{"compound": "Mo3Cr", "space_group": "Immm", "system": "+2% biaxial strain in the (001) plane", "method": "HSE", "lowest Γ-point phonon frequency excluding acoustic modes (imaginary reported as negative) [cm-1]": 145.1}
{"compound": "HoCuGe", "space_group": "P63mc", "method": "r²SCAN", "reflectivity at 450 nm [%]": 50, "reflectivity at 550 nm [%]": 62, "reflectivity at 633 nm [%]": 61, "reflectivity at 650 nm [%]": 61}
{"compound": "Cd2Al2Se5", "space_group": "P-3m1", "method": "SevenNet-l3i5+D3(BJ) (machine-learned potential)", "Hill shear modulus [GPa]": 17.18, "isotropic Young's modulus in the Voigt–Reuss–Hill (VRH) scheme [GPa]": 45.04, "C11 [GPa]": 75.65, "C12 [GPa]": 38.09, "C13 [GPa]": 22.48, "C33 [GPa]": 51.97}
{"compound": "KSbO2", "space_group": "C2/c", "method": "DD-RSH-CAM", "calculated lowest direct bandgap [eV]": 4.085}
{"compound": "amorphous Zn0.67Ga0.26In0.07O1.165", "method": "r2SCAN with HSE06's shift", "remark": "a learned potential made the glass", "n (λ = 633 nm)": 2.004}
{"compound": "FeNi5", "space_group": "Cmmm", "method": "MACE-MPA-0 (machine-learned potential)", "lowest Γ-point phonon frequency excluding acoustic modes (imaginary reported as negative) [cm-1]": 162.5}
{"compound": "Sb3AsS6", "space_group": "Cmc21", "method": "r2SCAN with spin–orbit coupling", "r2SCAN Eg w/ SOC [eV]": 1.62}
{"compound": "Nb2AuAl", "space_group": "I4/mmm", "method": "r²SCAN", "absolute value of eQV_zz/h at the aluminum nucleus [MHz]": 9.36, "max. NQR freq. (Al) [MHz]": 2.81}
{"compound": "2H-barium nickel trioxide", "system": "(11-20) plane strained biaxially by +1%", "method": "HSE", "calculated lowest direct bandgap [eV]": 3.257, "energy relative to the unstrained structure [meV atom⁻¹]": 1.633, "mean in-plane stress σ∥ (positive = tensile) [GPa]": 2.190}
{"compound": "Sm(0001)/Zr5Te4(110) interface", "method": "r2SCAN+rVV10", "work of interfacial separation [J/m²]": 1.74, "minimum distance across the interface d_min [Å]": 3.03, "contact potential difference Φ(Sm) − Φ(Zr5Te4) [eV]": -0.25}
{"compound": "SrSnSe3", "space_group": "Pnma", "system": "temperature: 600 K", "method": "r2SCAN+rVV10", "phonon frequency below which 50% of the heat is carried for a grain size of 100 nm [cm-1]": 49, "phonon frequency below which 90% of the heat is carried for a grain size of 100 nm [cm-1]": 125}
{"compound": "Fe3GaSi2", "space_group": "P6/mmm", "system": "(0001) plane strained biaxially by +0.8%", "method": "PBEsol+DMFT", "calculated electronic band gap [eV]": 0.00}
{"compound": "Ba2MgGa2P4", "space_group": "C2/m", "system": "point defect Mg_{Ga}, under the most favorable growth conditions for the defect", "method": "r2SCAN with HSE06 band edges", "defect formation energy at mid-gap [eV]": -0.05}
{"compound": "Co2Al5", "space_group": "P63/mmc", "system": "point defect Ni_{Co} (6-fold site), substituted fraction x = 1/8", "method": "DFT-LDA", "N(E) within ~0.4 eV of EF [states/eV per atom]": 0.279}
{"compound": "AgGaTe2(110)/HfS3(001) interface", "method": "r2SCAN+rVV10", "work of interfacial separation [J/m²]": 0.207, "minimum distance across the interface d_min [Å]": 3.59, "dipole potential step across the interface [eV]": 0.0266}
{"compound": "amorphous ZrO2 with a Fe3Cr overlayer", "method": "r²SCAN", "remark": "a learned potential made the glass", "vacuum work function of the electrode cleaved from the insulator [eV]": 4.135, "work of separation W_sep without relaxation [J/m²]": 2.289}
{"compound": "W6PCl17(100) surface", "space_group": "C2", "system": "terminated by Cl over 3 Cl, from the bulk band edges", "method": "HSE", "valence band maximum below the vacuum level [eV]": 6.85}
{"compound": "K3Au3Sb2", "space_group": "R-3m", "system": "Tb on Au's site", "method": "r2SCAN+rVV10 with HSE06 band edges", "remark": "4f levels left out", "(2+/+) charge transition level above the VBM [eV]": 0.53, "(2+/+) charge transition level below the CBM [eV]": 0.86, "(+/0) charge transition level above the VBM [eV]": 1.17, "(+/0) charge transition level below the CBM [eV]": 0.22}
{"compound": "NaCl-type ytterbium(II) selenide", "method": "PBE+D3", "average volume per atom [A^3/atom]": 23.8, "lab value": "volume 22.67 Å³/atom (diffraction)"}
{"compound": "PtNiAl2", "system": "(110) film, about 8 Å thick", "method": "GGA-PBEsol", "length of lattice vector a [Å]": 4.201, "lattice parameter b [Å]": 5.942, "mean nearest-neighbor separation [Å]": 2.496, "out-of-plane distance between the outermost atoms [Å]": 6.438}
{"compound": "Sb4B2O9", "space_group": "Pmmn", "method": "HSE", "calculated direct band gap [eV]": 4.30, "calculated Eg^SOC [eV]": 4.11, "calculated density [g/cc]": 3.22, "ΔE vs. competing phases [meV atom⁻¹]": 13}
{"compound": "ZnAgGaSe2S", "space_group": "P1", "method": "GW (G0W0 from r2SCAN)", "calculated lowest direct bandgap [eV]": 1.479}
{"compound": "C12H9F3N2Si", "space_group": "P-1", "method": "r2SCAN+rVV10", "distance to the convex hull [meV atom⁻¹]": 273, "atomisation energy per atom [eV atom⁻¹]": 5.25, "calculated density [g/cc]": 1.65}
{"compound": "Sc3CSe", "space_group": "Cmcm", "method": "r²SCAN", "C11 [GPa]": 226, "C12 [GPa]": 56.8, "C13 [GPa]": 40.2, "C22 [GPa]": 117, "C23 [GPa]": 78.3, "C33 [GPa]": 202}
{"compound": "Li2HgSiS3Se", "space_group": "P1", "method": "GGA-PBEsol", "average volume per atom [A^3/atom]": 21.4}
{"compound": "Bi2Ti2O7", "space_group": "C2/m", "system": "Pb on Bi's site, in the growth that favours it most", "method": "r2SCAN with HSE06 band edges", "ΔEf(q = +1) with the Fermi energy at the VBM [eV]": -0.10, "ΔEf(q = -1) with the Fermi energy at the VBM [eV]": 1.98}
{"compound": "ordered Ge0.25Si0.75", "space_group": "I-42d", "system": "+3% strain along [100], no Poisson relaxation", "method": "GFN1-xTB (tight binding)", "lowest Γ-point phonon frequency excluding acoustic modes (imaginary reported as negative) [cm-1]": 99.03}
{"compound": "MgMn2C", "space_group": "P63/mmc", "method": "r²SCAN", "calculated density [g/cc]": 4.73, "ΔE vs. competing phases [meV atom⁻¹]": 56, "atomisation energy per atom [eV atom⁻¹]": 3.95, "electronic DOS g(EF) [per eV per atom]": 0.42}
{"compound": "YRhCu", "space_group": "Cmcm", "method": "r²SCAN", "CIELAB lightness L*": 78, "a* value": 1, "b* coordinate in CIELAB colour space": -1, "colour coordinate C* (CIELAB)": 1}
{"compound": "Co4RuGa5", "space_group": "P4/mmm", "method": "r²SCAN", "ωp [eV]": 3.47, "Fermi velocity vF (rms) [×10⁵ m/s]": 4.67, "resistivity–mean free path product (ρλ) [×10⁻¹⁶ Ω m²]": 20.6, "smallest intraband plasma frequency [eV]": 2.92, "largest principal plasma frequency [eV]": 3.71, "electrical resistivity times electron mean free path (ρ·λ) for transport along the best axis [×10⁻¹⁶ Ω m²]": 17.8}
{"compound": "SrNb2O4", "space_group": "Pbcm", "method": "HSE", "total (electronic + ionic) dielectric constant": 11.4}
{"compound": "C21H12OS2", "space_group": "P2/c", "method": "HSE06+D3(BJ)", "average volume per atom [A^3/atom]": 10.5, "lab value": "volume 10.89 Å³/atom (293 K, diffraction)"}